Computed values

Q: What does mBEEF give for orthorhombic LaTeO [Cmce, No. 64] (biaxially strained by +1% in the (001) plane)?
A: The calculated band gap is 0.00 eV.

Q: What does HSE06 give for monoclinic YP$_3$O$_9$ [P2$_1$/m, No. 11]?
A: The calculated band gap is 7.79 eV.

Q: What does HSE06 give for SnTaSe2 [P63/mmc]?
A: The calculated band gap is 0.00 eV.

Task: estimate the r2SCAN result for trigonal NaOsTeO$_6$ [P312, No. 149].
Answer: calculated band gap 0.94 eV

Q: What does r2SCAN give for KZn4AsP2 [R-3m, No. 166]?
A: The calculated band gap is 0.79 eV.

Task: estimate the HISS result for a thin (100)-oriented layer of Sr-Pd-Al compound SrPdAl$_3$ (~13 Å thick).
Answer: calculated band gap 0.00 eV

Q: What does r2SCAN+D4 give for a (100)-oriented surface of tetragonal In$_2$GaTe$_2$Se [I4mm, No. 107] (slab thickness = 8.4 Å)?
A: The calculated band gap is 0.00 eV.

Task: estimate the HSE06 result for a random mixed crystal of CdTe$_{0.257}$S$_{0.743}$ [F-43m, No. 216].
Answer: calculated band gap 1.72 eV

Q: What does HSE06 give for monoclinic NaBe$_2$GaF$_8$ (sodium beryllium gallium fluoride) [C2/m, No. 12]?
A: The calculated band gap is 8.09 eV.

Task: estimate the HSE06 result for triclinic Co-Cu-Ni compound Co$_2$Cu$_2$Ni$_3$ [P-1, No. 2].
Answer: calculated band gap 0.00 eV

Q: What does r2SCAN give for hexagonal Y-Ru compound Y$_2$Ru [P-62m, No. 189]?
A: The calculated band gap is 0.00 eV.

Q: What does HSE06 give for monoclinic WAlO$_4$ (tungsten aluminum oxide) [C2/m, No. 12]?
A: The calculated band gap is 2.36 eV.

Q: What does HSE06 give for FeP3O9 [P-1]?
A: The calculated band gap is 3.47 eV.

Task: estimate the HSE06 result for tetragonal ordered CuIn$_{0.5}$Ga$_{0.5}$Se$_2$ [I-42m, No. 121].
Answer: calculated band gap 0.83 eV

Q: What does HSE06 give for C22H28N2O6 [P-1]?
A: The calculated band gap is 3.10 eV.

Task: estimate the HSE06 result for Nb2PtPd3 [Pmm2] (+1.5% biaxial strain in the (100) plane).
Answer: calculated band gap 0.00 eV

Q: What does PBEsol give for NbPd2Cu [P4/mmm]?
A: The calculated band gap is 0.00 eV.

Q: What does HSE06 give for NiAs-type AuSn (+1.5% [0001] uniaxial strain, lateral dimensions fixed)?
A: The calculated band gap is 0.00 eV.
In the lab, unstrained AuSn (B8_1, P63/mmc) shows a band gap of 0 eV (a metal, no gap).

Task: estimate the HSE06 result for orthorhombic Nb$_2$NiSe$_5$ (niobium nickel selenide) [Cmcm, No. 63].
Answer: calculated band gap 0.00 eV

Q: What does PBEsol give for monoclinic Y$_6$CAs$_2$S$_3$ [C2/m, No. 12] (constrained to the Y$_6$CP$_2$S$_3$ lattice)?
A: The calculated band gap is 0.00 eV.

Q: What does r2SCAN give for tetragonal Na-Cd-Tl compound Na$_4$CdTl$_3$ [P-4m2, No. 115]?
A: The calculated band gap is 0.00 eV.

Task: estimate the PBEsol result for Pb4SnS5 [R-3m] (+6.75% shear strain between [11-20] and [1-100]).
Answer: calculated band gap 0.00 eV
In experiments on unstrained Pb0.8Sn0.2S (alloy, Pnma), the band gap is 1.22 eV (295 K, diffuse reflectance).

Q: What does HSE06 give for Y6GeTe2Se3 [C2/m]?
A: The calculated band gap is 0.00 eV.

Task: estimate the HSE06 result for trigonal Ni$_2$GaTe$_3$ (nickel gallium telluride) [P-3m1, No. 164].
Answer: calculated band gap 0.00 eV